Calculated properties

| Formula | Space group | System | Theory | Remark | Computed VBM–CBM gap [eV] | experiment |
|---|---|---|---|---|---|---|
| orthorhombic Ba₃CrO₆ | Cmc2₁, #36 | - | r2SCAN | - | 0.93 | - |
| tetragonal CoSnPb | P4/nbm, #125 | periodic 2/2 multilayer | HSE06 | - | 0.00 | - |
| orthorhombic Fe₆Pt₅Ni | Immm, #71 | (100) biaxial strain, ε = +2% | r2SCAN | - | 0.00 | - |
| orthorhombic ZnNiSe₂ | Pmm2, #25 | - | HSE06 | - | 1.15 | - |
| monoclinic C₁₄H₁₀Cl₂Fe₂O₄Si | C2/c, #15 | - | r²SCAN+rVV10 | - | 3.40 | - |
| cubic CuZrF6 | Fm-3m | - | HSE06+D3(BJ) | doubtful: the run may have ended in a false, metastable or unconverged electronic or spin state | 0.00 | - |
| elpasolite Cs2LiYCl6 | Fm-3m | - | optB88-vdW | - | 4.78 | band gap 7.5 eV (estimate from optical spectroscopy) |
| rhombohedral Rb₃NaCe₃S₈ | R-3m, #166 | - | HSE06 | - | 1.98 | - |
| PdP2O6 | Pmna | - | r²SCAN+rVV10 | - | 2.22 | - |
| rhombohedral TiPt₂S₆ | R-3, #148 | external pressure of 3 GPa | B3PW91 | - | 1.60 | - |
| MnP-type palladium monosilicide | Pnma, #62 | +0.75% uniaxial strain parallel to [010] | optB88-vdW | - | 0.00 | unstrained PdSi (B31, Pnma): band gap 0 eV (a metal, no gap) |
| Fe₀.₅Al₀.₅BO₃ | R-3c, #167 | randomly mixed alloy | HSE06 | - | 3.83 | - |
| GdYN2 | R-3m | - | r2SCAN | - | 0.00 | - |
| rhombohedral InAlTe₃ | R3c, #161 | - | r2SCAN | - | 0.00 | - |
| monoclinic C₇H₆N₂S | P2₁/m, #11 | - | r²SCAN+rVV10 | - | 3.46 | - |
| cubic TiOsIn₂ | F-43m, #216 | - | PBEsol+SOC | - | 0.00 | - |